Simulation summary

- Pt4LaSr in C2/m: DFT (r2SCAN) lattice constant a 8.867 Å, cell length b 8.319 Å, c-axis length 4.349 Å, density 11.96 g/cc, average distance from each atom to its closest neighbor 2.781 Å, mean bond length at the Sr site for 12-fold coordination 3.292 Å
- PbK2Se2O8 in R-3m: DFT (r2SCAN) lattice constant a 5.699 Å, c-axis length 21.15 Å, density 4.784 g/cc, average distance from each atom to its closest neighbor 1.874 Å [experiment: a = 5.706, c = 21.134 Å (298 K, powder X-ray diffraction)]
- CrWN2 in R3m, spins parallel: DFT (PBEsol) lattice constant a 2.849 Å, c-axis length 15.73 Å, density 11.89 g/cc, average distance from each atom to its closest neighbor 2.085 Å
- rock-salt TaC in Fm-3m: DFT (PBEsol) lattice constant a 4.441 Å [experiment: a = 4.453 Å (B1 (NaCl type))]
- CaCr2B6 in Immm: DFT (PBEsol) lattice constant a 3.014 Å, cell length b 6.519 Å, c-axis length 8.252 Å
- Mo2C in P-31m, Mg dopant on a Mo site (Mg_Mo), sublattice concentration 1/18: DFT (r2SCAN) lattice constant a 5.212 Å, c-axis length 4.777 Å, ⟨d⟩ from the doped site to its 3 NNs 2.179 Å, lattice volume change on a per-atom basis 0.366 %
- ScF3 in Pm-3m: r²SCANh lattice constant a 4.024 Å [experiment: a = 4.011 Å (cubic ReO3-type, synchrotron X-ray powder diffraction)]
- B2 AlIr, Pt dopant on an Al site (Pt_Al), sublattice concentration 1/16: DFT (r2SCAN) lattice constant a 3.003 Å, ⟨d⟩ from the doped site to its 8 NNs 2.672 Å, lattice volume change on a per-atom basis 1.014 %
- NbFeBa2O6 in P4/mmm, starting from the P4/mmm structure: DFT (r2SCAN) lattice constant a 4.032 Å, c-axis length 8.266 Å, density 6.417 g/cc, average distance from each atom to its closest neighbor 2.149 Å, closest interatomic contact involving iron 2.016 Å
- TiMo3S4Te4 in P3m1, -0.5% uniaxial strain along [11-20]: r²SCAN+D3(BJ) lattice constant a 3.382 Å, c-axis length 26.39 Å, density 6.211 g/cc, average distance from each atom to its closest neighbor 2.543 Å, shortest S–neighbor distance in the first coordination shell 2.369 Å, longest S–X distance (X = first-shell neighbor) 2.461 Å
- CsRbOsO2F4 in Cm, -3% biaxial strain in the (001) plane: DFT (r2SCAN) lattice constant a 10.11 Å, cell length b 6.068 Å, c-axis length 5.064 Å, density 5.524 g/cc, average distance from each atom to its closest neighbor 2.120 Å, shortest Cs–neighbor distance in the first coordination shell 2.991 Å
- GaAlZn4O7 in P63/mmc, under biaxial strain of -1.5% in the (0001) plane: DFT (r2SCAN) lattice constant a 3.118 Å, c-axis length 33.37 Å, density 5.560 g/cc, average distance from each atom to its closest neighbor 1.932 Å, shortest Zn–neighbor distance in the first coordination shell 1.944 Å, longest Zn–X distance (X = first-shell neighbor) 1.976 Å
- Rb2AuBi in Cmcm: DFT (r2SCAN) lattice constant a 11.25 Å, cell length b 7.949 Å, c-axis length 7.120 Å, density 6.020 g/cc, average distance from each atom to its closest neighbor 3.166 Å
- Cr2Se2ClI in Pmm2: r²SCAN+rVV10 lattice constant a 3.652 Å, cell length b 5.018 Å, c-axis length 7.973 Å, density 4.822 g/cc, average distance from each atom to its closest neighbor 2.508 Å, shortest I–neighbor distance in the first coordination shell 2.688 Å
- Al2GaInCu4S8 in Amm2, +1% uniaxial strain parallel to [100]: DFT (r2SCAN) lattice constant a 7.613 Å, cell length b 7.531 Å, c-axis length 10.67 Å, density 4.068 g/cc, average distance from each atom to its closest neighbor 2.292 Å, shortest In–neighbor distance in the first coordination shell 2.468 Å
- rhombohedral Sb, substitutional Pd impurity (Pd_Sb), sublattice concentration 1/32: DFT (r2SCAN) lattice constant a 4.287 Å, c-axis length 11.55 Å, ⟨d⟩ from the doped site to its 6 NNs 2.868 Å, lattice volume change on a per-atom basis -3.029 %